Computed values

At the r2SCAN+rVV10 level, LiOSSb [Pca21, #29] shows a principal component of the electric field gradient at the sulfur site of -13.0 ×10²¹ V/m², a quadrupole asymmetry parameter for sulfur of 0.42, an abs(C_Q) for S of 21.8 MHz and a max. NQR freq. (S) of 11.2 MHz.
At the r²SCAN level, BrO3SeY [Pnma, #62] shows an abs(C_Q) for Br of 84.9 MHz and a max. NQR freq. (Br) of 43.2 MHz.
At the r2SCAN+rVV10 level, ZrTi2Bi [P42/mmc] shows a volume per atom of 20.1 A^3/atom.
At the HSE level, Cs2FeO4 (cesium ferrate) [Pnma, #62] shows an ion-clamped dielectric constant of 2.90, a refractive index n of 1.70, a refractive index anisotropy (Δn) of 0.014, a sub-bandgap reflectance of 0.068 and an α_e of 13.6 Å³ per formula unit.
At the r²SCAN level, Zn(NO3)2 (zinc nitrate) [R-3, #148] shows a calculated E_g of 3.80 eV.
At the r2SCAN with HSE06 band edges level, Mg vacancy in Sr3MgPtO6 [R-3c] (in the growth that favours it most) shows a formation energy at the VBM for charge state +1 of 2.04 eV, a formation energy at the VBM for charge state 0 of 1.79 eV, a formation energy at the VBM for charge state -1 of 2.84 eV and a formation energy at the VBM for charge state -2 of 4.41 eV.
According to r²SCAN, Ca2Cu2Zn [Immm] has a width of the hyperbolic region of 0.00 eV and an interband ε_2 averaged over 800–2500 nm of 37.
According to r2SCAN+rVV10, Cs3PaSe8 [I-42m, #121] has a formation energy from the elements of -1.14 eV atom⁻¹.
At the r2SCAN + SOC level, Al2CuNiRh4 [P4/mmm, #123] shows an orbital contribution to the Ni magnetic moment with spins oriented along the c axis of 0.081 μ_B, an orbital contribution to the Cu magnetic moment with spins oriented along the c axis of -0.003 μ_B, an orbital moment μ_L of Ni for spins parallel to the a axis of 0.086 μ_B and an orbital moment μ_L of Cu for spins parallel to the a axis of 0.001 μ_B.
According to r2SCAN+rVV10 with HSE06 band edges, the Fm-3m HfO2 (110)/P21/c SrBiO3 (10-1) heterointerface has a ΔE_v (HfO2 relative to SrBiO3) of -1.44 eV and a ΔE_c (HfO2 relative to SrBiO3) of 2.90 eV.
According to r2SCAN with HSE06 band edges, a crystalline TiVN2 electrode on ZrO2, with 2 interfacial O atoms per nm² (remark: a learned potential made the glass; doubtful) has a p-type Schottky barrier of 3.474 eV.
At the HSE level, Ag2BaRh [R-3m, #166] shows a calculated E_g of 0.00 eV.
According to r2SCAN + SOC, electrons in monoclinic strontium metaniobate has a maximum S²σ/τ at 300 K of 12 ×10¹⁰ W/(m K² s), a maximum S²σ/τ at 600 K of 29 ×10¹⁰ W/(m K² s) and a maximum S²σ/τ at 900 K of 42 ×10¹⁰ W/(m K² s).
According to r2SCAN shifted to the HSE06 gap, F8Hg2RbSc [P-1, #2] has a long-wavelength limit of the optical refractive index n_∞ of 1.57, an ion-clamped dielectric constant of 2.45, a n(589 nm) of 1.58, a birefringence Δn at long wavelengths of 0.092, a Δn(589 nm) of 0.098 and a V-number of 49.
At the r²SCAN level, C3SiV4 [P63/mmc, #194] shows a volume-normalised absorption cross-section of a small spherical particle in water over 400–700 nm of 13 μm²/μm³ and a volume-normalised absorption cross-section of a small spherical particle in water over 700–1350 nm of 4.5 μm²/μm³.
According to r²SCAN, CeNi2 [Fd-3m, #227] has a bulk modulus K of 134 GPa.
According to r²SCAN, Al5InSc6 [Immm, #71] has a mean Bader charge on scandium atoms of 1.29 e, a mean Bader charge on indium atoms of -1.35 e and a mean Bader charge on aluminum atoms of -1.27 e.
According to GGA-PBEsol, TaV7 [I4/mmm, #139] (12 GPa) has a mean density of states in a window of roughly ±0.2 eV centred on E_F of 1.585 states/eV per atom.
At the HSE06+D3 level, C2H4O2SSe [Pc, #7] (-3% axial strain in the [010] direction) shows an a of 5.714 Å, a cell parameter along the b axis of 5.247 Å, a c-axis length of 8.974 Å, a theoretical density of 2.409 g cm⁻³, a mean nearest-neighbor separation of 1.277 Å and a min. O–1NN distance of 1.431 Å. Experimentally, C2H4O2SSe (Pc) has a = 5.62, b = 5.429 Å (single crystal, 173 K, single-crystal X-ray diffraction, on the paper's own axes).
According to r²SCAN, OsGe2 (osmium digermanide) [C2/m, #12] has a shortest Ge–Ge distance of 2.39 Å and a NN Os–Ge separation of 2.51 Å.
At the r²SCAN level, a random alloy of IrxNi1−xGe (x = 0.25) [Pnma, #62] shows a mixing energy per atom (ΔE_mix) of -14.5 meV per atom, a symmetric Margules parameter W of -0.155 eV per shared site, a theoretical density of 9.82 g cm⁻³ and a volume in excess of the Vegard's law prediction of 0.5 %.
According to r²SCAN, Cs2F6LiY [Fm-3m, #225] has a formation energy from the elements of -3.59 eV atom⁻¹.
According to r²SCAN, Hf2Pt2AlBi [I-42d] has a static dielectric constant of 21.3.
According to r²SCAN, MgLuCu2 [P4/mmm] has a formation energy from the elements of -0.15 eV atom⁻¹.
At the r²SCAN level, NdRhZn [Pnma, #62] shows a volume per atom of 19.9 A^3/atom.
At the r²SCAN level, Al2SeO6 [Pnnm] shows a bulk modulus K of 178 GPa.
According to TASK, Mg2PbSnSe4 [P2/m] has a harmonic mean of the directional hole effective masses of 0.299 m_0.
According to r²SCAN, RhSmZn [Pnma, #62] has an interband ε_2 averaged over 800–2500 nm of 37.
At the r²SCAN level, Al2GaY6 [Immm, #71] shows a ρλ along the worst axis of 79.7 ×10⁻¹⁶ Ω m².
According to r²SCAN, Ca3Ce2N6Pu [C2/m, #12] has an occupation n_5f per Pu atom of 4.9, an occupied Pu 5f band center relative to the valence band maximum of -1.12 eV, an occupation n_2p per N atom of 4.2 and an occupied N 2p band center relative to the valence band maximum of -2.00 eV.
According to r²SCAN, Au2Pt7Y3 [R-3m, #166] (remark: metallic, and in good metals electrons carry most of the heat) has a B/G of 3.29, a compressional wave velocity of 4.06 km s⁻¹, a shear wave velocity of 1.89 km s⁻¹, a Debye-averaged speed of sound of 2.12 km s⁻¹, a θ_Debye of 238 K and a theoretical minimum κ_L of 0.62 W m-1 K-1.
According to r²SCAN, the (201) face of Ge3O8Sn [P-421m, #113] has a γ_surf of 1.06 J m⁻².